First-principles data

In experiments on Cu3PSe4 (Pmn21), the volume is 20.45 Å³/atom (diffraction). r2SCAN gives Cu$_{3}$PSe$_{4}$ (I$\bar{4}$2m, tetragonal) an atomic volume of 20.4 Å³ per atom. MACE-MPA-0 (machine-learned potential) predicts that Ir$_{3}$Ni$_{3}$Ge$_{2}$Si (P$\bar{6}$2m, hexagonal) has an atomic volume of 13.0 Å³ per atom. In experiments on BaZrO3 (Pm-3m), the volume is 14.73 Å³/atom (diffraction). r2SCAN-L gives BaZrO$_{3}$ (I4/mcm, tetragonal) an atomic volume of 14.9 Å³ per atom. r2SCAN+rVV10 gives CrAsTe$_{4}$ (P2/m, monoclinic) an atomic volume of 26.9 Å³ per atom. r2SCAN predicts that Ge(SeO$_{3}$)$_{2}$ (Pa$\bar{3}$, cubic) has an atomic volume of 13.2 Å³ per atom. r2SCAN gives FeAu$_{4}$ (I4/mmm, tetragonal) an atomic volume of 16.6 Å³ per atom. r2SCAN gives Cu$_{2}$GeS$_{3}$ (Fdd2, orthorhombic) an atomic volume of 18.3 Å³ per atom. r2SCAN gives Li$_{3}$Te$_{2}$ (C2, monoclinic) an atomic volume of 24.4 Å³ per atom. r2SCAN predicts that Sc$_{3}$Si$_{2}$Se (Pmmn, orthorhombic) has an atomic volume of 18.8 Å³ per atom. vdW-DF2 gives AgCuHgSnS4 (I-4) an atomic volume of 25.9 Å³ per atom. PBEsol predicts that AcCuF$_{6}$ (C2/m, monoclinic) (at 10 GPa) has an atomic volume of 11.6 Å³ per atom. In the lab, unstrained InN (P63mc) shows a volume of 15.39 Å³/atom (diffraction). PET-OMat-S (machine-learned potential) predicts that InN (+2.25% biaxial strain in the (0001) plane) has an atomic volume of 16.5 Å³ per atom. r2SCAN+rVV10 gives Cs2MgHgI6 (P1) an atomic volume of 45.9 Å³ per atom. vdW-DF3-opt1 predicts that ordered V$_{4}$Mo$_{0.5}$W$_{0.5}$Al (I4/mmm, tetragonal) has an atomic volume of 13.7 Å³ per atom. PBEsol gives Li$_{2}$CdGeSe$_{2}$Te$_{2}$ (Ama2, orthorhombic) an atomic volume of 27.5 Å³ per atom. r2SCAN gives NaY$_{2}$RuO$_{6}$ (P2$_{1}$/c, monoclinic) an atomic volume of 12.1 Å³ per atom. PET-OMat-S (machine-learned potential) gives W$_{5}$Mo$_{7}$ (P2/m, monoclinic) (-1% biaxial strain in the (001) plane) an atomic volume of 15.8 Å³ per atom. r2SCAN gives Zr$_{3}$C$_{2}$H (P$\bar{3}$m1, trigonal) (no spin) an atomic volume of 13.0 Å³ per atom. r2SCAN gives CuIrS$_{2}$ (P2/m, monoclinic) an atomic volume of 16.8 Å³ per atom. PET-OMAD-S (machine-learned potential) predicts that Zr$_{2}$RuIn (P4/mmm, tetragonal) (at 16 GPa) has an atomic volume of 17.4 Å³ per atom. r2SCAN gives Pd$_{2}$CuSn$_{4}$ (R$\bar{3}$m, rhombohedral) an atomic volume of 20.8 Å³ per atom. r2SCAN+rVV10 predicts that K$_{2}$TlGdI$_{6}$ (C2, monoclinic) has an atomic volume of 45.8 Å³ per atom. r2SCAN predicts that Rb$_{4}$HCl$_{3}$ (Cmmm, orthorhombic) has an atomic volume of 34.5 Å³ per atom. r2SCAN predicts that Cu2AgAu9 (P4/mmm) has an atomic volume of 16.6 Å³ per atom.